DFT results

compound; symmetry; case; expt.; theory; result
Cs2IrF6; P-3m1; -; -; HSE06; calculated energy band gap 2.2 eV
AuCuIn; F-43m; -; -; PBE; lowest optical phonon frequency at Γ (imaginary shown as negative) 122.5 1/cm
rhombohedral CsGeBr3; R3m; -; -; r2SCAN; heat of formation -1.2 eV atom⁻¹
MnTa2O6; P42/mnm; double counting: following, kelvin: 600; -; PBEsol+DMFT at 600 K; "smaller of the magnetic-ion shares of the valence and conduction band edge states in DMFT, taken as 0 when no gap exists or a wide band sets it 0.0 %; mean persistent Mn moment (DMFT) 4.8 μ_B"
Mg3ZnSi4N8; P1; -; -; HSE06; calculated energy band gap 5.0 eV
WZ AlAs; -; -; AlAs (F-43m): electronic permittivity 8.16 (300 K); PBE; "lowest optical phonon frequency at Γ (imaginary shown as negative) 70.81 1/cm; average ε_∞ 9.488"
CdCl2; R-3m; 2D sheet, 3L; -; PBEsol+D3; cleaving energy 0.3 J/m²
Mg2VN3; Cmc21; temperature: 300, grain: 20, mass of: Mg, mass: 65.4; -; Boltzmann equation in r²SCAN, with Mg's mass set to 65.4; direction-averaged κ_L (20 nm grains, 300 K, r²SCAN phonon BTE, one element's mass changed) 5.15 W/m-K
rutile GeO2; P42/mnm; (001) biaxial strain, ε = +1%; unstrained GeO2 (P42/mnm): static permittivity 14.5 (single crystal, in the basal plane, infrared reflectance); PBEsol; static relative permittivity 15
delafossite CuAlO2; R-3m; under 8 GPa; CuAlO2 (R-3m): bulk modulus 200 GPa (high-pressure X-ray diffraction); PET-OMAD-S (machine-learned potential); bulk elastic modulus 211 GPa
BN; F-43m; -; BN (hexagonal (h-BN), P63/mmc): smallest direct gap 6.4 eV (film, 300 K, photocurrent spectroscopy); HSE06; calculated E_g^dir 10.55 eV
PrRh2IrB2; Cmmm; -; -; r²SCAN+rVV10; "volumetric mass density 11.47 g/cm³; decomposition energy (negative if stable) 34 meV/atom; electronic density of states at the Fermi level N(E_F) 0.47 per eV per atom"